Calculated properties

- rock-salt TiN [Fm-3m]: PBE+D3 isotropic shear modulus 202 GPa, isotropic Young's modulus 494 GPa, isotropic Poisson's ratio 0.223, elastic constant C11 648 GPa, elastic constant C12 122 GPa, elastic constant C13 122 GPa [measured: shear modulus = 173 GPa (Brillouin scattering), Young's modulus = 350 GPa, Poisson's ratio = 0.19 (cubic), C11 = 625 GPa (cubic), C12 = 165 GPa (cubic)]
- hcp magnesium: r²SCAN0 isotropic shear modulus 27.9 GPa, isotropic Young's modulus 68.0 GPa, isotropic Poisson's ratio 0.217, elastic constant C11 75.6 GPa, elastic constant C12 24.6 GPa, elastic constant C13 19.1 GPa [measured: shear modulus = 16.5 GPa (298 K), Young's modulus = 45 GPa (hcp, 298 K), Poisson's ratio = 0.29 (polycrystal, 295 K), C11 = 59.3 GPa (hexagonal, single crystal, 298 K), C12 = 25.9 GPa (hcp, single crystal, 298 K, adiabatic), C13 = 21.44 GPa (single crystal, 298 K)]
- barium manganese fluoride (BaMnF4) [Cmc2_1, #36]: RPBE isotropic shear modulus 17.3 GPa, isotropic Young's modulus 46.2 GPa, isotropic Poisson's ratio 0.333, elastic constant C11 97.5 GPa, elastic constant C12 29.5 GPa, elastic constant C13 46.8 GPa
- NbRh3 [Pm-3m]: BLYP isotropic shear modulus 123 GPa, isotropic Young's modulus 312 GPa, isotropic Poisson's ratio 0.263, elastic constant C11 346 GPa, elastic constant C12 156 GPa, elastic constant C13 156 GPa
- gold (Au): r²SCAN isotropic shear modulus 18.5 GPa, isotropic Young's modulus 53.5 GPa, isotropic Poisson's ratio 0.442, elastic constant C11 169 GPa, elastic constant C12 147 GPa, elastic constant C13 147 GPa [measured: shear modulus = 28 GPa (hard), Young's modulus = 81 GPa (hard), Poisson's ratio = 0.42 (fcc, as drawn), C11 = 186 GPa (fcc), C12 = 163.8 GPa (single crystal)]
- Cu1 Mn1 O2 [C2/m, #12]: PBE+U isotropic shear modulus 40.3 GPa, isotropic Young's modulus 107 GPa, isotropic Poisson's ratio 0.327, elastic constant C11 104 GPa, elastic constant C12 44.8 GPa, elastic constant C13 71.1 GPa
- rock-salt rubidium bromide: vdW-DF-cx isotropic shear modulus 6.68 GPa, isotropic Young's modulus 17.1 GPa, isotropic Poisson's ratio 0.279, elastic constant C11 33.5 GPa, elastic constant C12 2.6 GPa, elastic constant C13 2.6 GPa [measured: shear modulus = 6.5 GPa (298 K, Hill average of single-crystal elastic constants, ultrasonic), Young's modulus = 17 GPa (polycrystal, 298 K), Poisson's ratio = 0.298 (rock salt, single crystal, 295 K, Hill average of single-crystal constants, ultrasonic pulse), C11 = 31.7 GPa (rock-salt, single crystal, 300 K), C12 = 5.15 GPa (300 K)]
- Bi12SiO20 [I23]: SCAN isotropic shear modulus 34.5 GPa, isotropic Young's modulus 88.9 GPa, isotropic Poisson's ratio 0.287, elastic constant C11 136 GPa, elastic constant C12 36.1 GPa, elastic constant C13 36.1 GPa [measured: shear modulus = 33 GPa, Young's modulus = 84 GPa, Poisson's ratio = 0.28, C11 = 128 GPa (cubic, single crystal), C12 = 29.7 GPa (cubic, single crystal, 298 K)]